crystal	space group	experiment	theory	result
Am5CmN6	C2/m	-	DFT-r2SCAN	site moments (Cm) 6.51 μB
Ba3FeSn2O9	P-3m1	-	r²SCAN+U	site moments (Fe) 3.68 μB
CsAgV2Cl8	P-3	-	r²SCAN+U+rVV10	site moments (V) 1.66 μB
ScTiCuZn	F-43m	-	DFT-r2SCAN	site moments (Sc) 0.17 μB; site moments (Ti) 0.85 μB; site moments (Cu) 0.07 μB
Y3MgCo2	P4/mmm	-	DFT-r2SCAN	site moments (Mg) 0.07 μB; site moments (Co) 1.48 μB
Ni6RhZn2	C2/m	-	DFT-r2SCAN	site moments (Rh) 0.43 μB
Sr2ScCrO6	C2/m	-	r²SCAN+U	site moments (Cr) 0.96 μB
V(NH3)3F3	P21/c	-	r²SCAN+U+rVV10	site moments (V) 1.49 μB
HgCrCl3	R-3	-	r²SCAN+U+rVV10	site moments (Cr) 2.77 μB
KTlTaBr6	P-31c	-	r²SCAN+rVV10	site moments (Ta) 0.62 μB
TlPuWO6	Imma	-	r²SCAN+U	site moments (Pu) 2.75 μB
YNi3Pt2	P6/mmm	-	DFT-r2SCAN	site moments (Y) -0.05 μB; site moments (Ni) 0.65 μB; site moments (Pt) 0.15 μB
Zr6MnSe2	P-62m	-	DFT-r2SCAN	site moments (Mn) 2.47 μB
CsLiUBr6	P-31c	-	r²SCAN+U	site moments (U) 1.97 μB
MnCu5Sn2	P4/mmm	-	DFT-r2SCAN	site moments (Mn) 3.85 μB
ScNi3Ge2	P6/mmm	-	DFT-r2SCAN	site moments (Sc) 0.08 μB; site moments (Ni) 0.28 μB
MgFePt6	P4/mmm	-	DFT-r2SCAN	site moments (Fe) 3.56 μB
MgFeCr4O8	Cm	-	r²SCAN+U	site moments (Fe) -3.31 μB
Co	Fm-3m	Co (cubic close-packed (fcc), nanocrystalline, Fm-3m): ordered moment = 1.8 μB (film, 21.6 nm, for Co, 300 K, SQUID magnetometry)	DFT-r2SCAN	site moments (Co) 1.95 μB
LiPbRu2O8	C2/m	-	DFT-r2SCAN	site moments (Ru) 0.59 μB
Zr2Cr3Fe	C2/m	-	DFT-r2SCAN	site moments (Zr) -0.05 μB; site moments (Fe) -2.53 μB
LiSrHg2F8	P-1	-	DFT-r2SCAN	site moments (Hg) 0.16 μB
SrCa2	P4/nmm	-	DFT-r2SCAN	site moments (Sr) 0.05 μB
MgZr6O12	R-3	-	DFT-r2SCAN	site moments (Zr) 0.12 μB
Cr2TaO6	P-31m	-	r²SCAN+U	site moments (Cr) 2.15 μB; site moments (Ta) 0.06 μB; site moments (O) -0.05 μB
Hf4Co3Ni	R-3m	-	DFT-r2SCAN	site moments (Ni) -0.51 μB
MnNi2Pd8	C2/m	-	DFT-r2SCAN	site moments (Mn) 4.16 μB; site moments (Ni) 1.17 μB
CuNpCl5	C2/c	-	r²SCAN+U+rVV10	site moments (Cu) -0.04 μB; site moments (Np) 2.88 μB
TlBeMnTe3	Cmcm	-	r²SCAN+rVV10	site moments (Mn) 4.11 μB
Mg30CoMnO32	P4/mmm	-	r²SCAN+U	site moments (Co) -2.57 μB; site moments (Mn) 4.17 μB
CoPt6Cu	Fm-3m	-	DFT-r2SCAN	site moments (Co) 2.30 μB; site moments (Pt) 0.14 μB; site moments (Cu) -0.05 μB
Ba8Rh3RuO16	I4/mmm	-	DFT-r2SCAN	site moments (Ru) 1.42 μB